Compound & Symmetry & System & Functional & Remark & Result & observed \\
\hline
GaCa$_3$N$_3$ & No. 44 & - & DFT-r2SCAN & - & average volume per atom 16.4 Å³/atom & - \\
CdLiPSe$_4$ & No. 82 & - & DFT-r2SCAN & - & average volume per atom 27.2 Å³/atom & - \\
Mg$_2$HgSTe$_2$ & No. 156 & - & DFT-PBEsol & - & hole effective mass (harmonic mean over directions) 0.148 m_e & - \\
InCuNi & No. 107 & - & DFT-PBEsol & - & D(E) averaged from about 0.2 eV below to about 0.2 eV above E$_F$ 0.482 states/eV per atom; average v$_F$ 6.913 10⁵ m/s; VRH shear modulus G 27.91 GPa; Young's modulus (Voigt–Reuss–Hill average) 78.54 GPa; c$_{11}$ 145.4 GPa; c$_{12}$ 142.3 GPa & - \\
cubic perovskite potassium trifluorozincate & - & - & DFT-PBE & - & effective mass of electrons 0.45 m_e & - \\
YbCuGe & P63/mmc & - & BEEF-vdW & - & mass density 8.55 g/cc; DOS at E$_F$ 1.39 per eV per atom & YbCuGe (hexagonal): density 9.49 g/cm³ (298 K) \\
RbHfSe2 & R-3m & - & r²SCAN+rVV10, from the Fermi surface & - & ⟨ω$_p$⟩ 3.72 eV & - \\
LuBi2O4Cl & P4/mmm & - & DFT-r2SCAN & - & mass density 8.72 g/cc; energy relative to competing phases -60 meV atom⁻¹; energy of cohesion 4.87 eV atom⁻¹ & - \\
ordered Ga$_{0.5}$Al$_{0.5}$P & No. 115 & - & DFT-r2SCAN & - & heat of formation -0.63 eV atom⁻¹ & - \\
Cs$_2$Co$_2$O$_5$ & No. 14 & - & r²SCAN+U & - & mass density 4.81 g/cc; energy relative to competing phases 60 meV atom⁻¹ & - \\
InPb$_2$Se$_2$Cl & No. 156 & - & r²SCAN with spin-orbit coupling & - & r²SCAN single-axis weight of the spin polarisation at the bottom of the conduction band 50 %; conduction-band-edge spin splitting calculated with r²SCAN 184 meV; uniaxial share of the spin texture around the valence band maximum, calculated with r2SCAN 50 %; r2SCAN spin splitting at the valence band maximum 70 meV; α$_R$ (CBM, r2SCAN) 2.70 eV Å & - \\
Zn$_3$PoBr$_4$ & No. 1 & - & r²SCAN+rVV10 & - & mass density 5.06 g/cc; energy relative to competing phases 36 meV atom⁻¹; energy of cohesion 2.47 eV atom⁻¹ & - \\
Fe$_2$CoGeO$_6$ & No. 146 & - & r²SCAN+U & - & maximum on-site magnetic moment 3.94 Bohr magnetons; volume magnetization μ$_{0M}$ 0.35 T; energy advantage of parallel spin alignment over the best alternative arrangement -115 meV per magnetic atom & - \\
Li$_2$BC & No. 160 & - & DFT-PBEsol & - & Allen–Dynes logarithmic average frequency 50.4 meV; twice the first moment of the Eliashberg function α²F(ω) 1236 meV² & - \\
B1 quicklime & - & - & DFT-PBEsol & - & compression modulus 116 GPa & bulk modulus 111 GPa (halite, static compression) \\
Sn$_2$Co$_6$Mn$_3$Sb & No. 71 & - & DFT-r2SCAN & - & heat of formation -0.16 eV atom⁻¹ & - \\
MnIr(CN)3 & Cmcm & - & DFT-r2SCAN & - & mass density 4.72 g/cc; energy of cohesion 5.90 eV atom⁻¹; DOS at E$_F$ 0.093 per eV per atom & - \\
2H-WSeS & P63mc & - & rev-vdW-DF2 & - & average volume per atom 19.2 Å³/atom & - \\
hexagonal close-packed osmium & - & - & DFT-r2SCAN & - & product of resistivity and electron mean free path in the ab plane 6.536 10⁻¹⁶ Ω m²; ρλ along the c-axis 4.335 10⁻¹⁶ Ω m² & - \\
β-Cu$_2$BaS$_2$ & - & +3% biaxial strain in the (001) plane & AM05 & - & average volume per atom 19.2 Å³/atom & unstrained Cu2BaS2 (Pnma): volume 19.51 Å³/atom (diffraction) \\
CuZnAsBr & R3m & sheet, 2 layers & PBE+D3(BJ) & - & cleavage energy 0.33 J/m² & - \\
wurtzite gallium(III) nitride & - & -1.5% biaxial strain in the (0001) plane & DFT-PBEsol & - & E$_{strained}$ − E$_{unstrained}$ 7.179 meV atom⁻¹; direction-averaged in-plane stress σ$_{ip}$ (positive for tension) -6.804 GPa & - \\
SSeTeZn$_{3}$ & #156 & - & rev-vdW-DF2 & doubtful: the gap is so narrow that the bands may be inverted & hole effective mass (harmonic mean over directions) 0.208 m_e & - \\
Mn$_3$Ni$_2$O$_8$ & No. 2 & - & r²SCAN+U & - & net spin moment 0.38 Bohr magnetons per atom & - \\
OsK$_2$O$_2$Cl$_4$ & No. 139 & - & DFT-r2SCAN & - & net spin moment 0.00 Bohr magnetons per atom & - \\
SnCuY & No. 186 & - & DFT-r2SCAN & - & average volume per atom 21.5 Å³/atom & - \\
RbGa15O23 & R-3m & no spin & DFT-r2SCAN & - & mass density 6.05 g/cc; energy of cohesion 4.83 eV atom⁻¹ & - \\
Sr2IrH5 & P4/nmm & - & DFT-PBE & - & mass density 5.49 g/cc; energy relative to competing phases -59 meV atom⁻¹; energy of cohesion 3.33 eV atom⁻¹ & Sr2IrH5 (fluorite-type metal lattice, Fm-3m): density 5.46 g/cm³ \\
stishovite (SiO2) & P42/mnm & +2.4% uniaxial strain along [110], other dimensions held & DFT-r2SCAN & - & static dielectric constant ε$_0$ 12.1 & unstrained SiO2 (amorphous, silica glass): static permittivity 3.8 (298 K) \\
Mo2PtCu & P4mm & - & PET-OMat-S (machine-learned potential) & - & heat of formation 0.02 eV atom⁻¹ & - \\
Ni$_4$YP$_2$ & No. 136 & - & DFT-r2SCAN & - & average volume per atom 12.7 Å³/atom & - \\
Co2Ir2NiCu3 & P1 & 2 + 2 superlattice & MACE-MPA-0 (machine-learned potential) & - & heat of formation 0.12 eV atom⁻¹ & - \\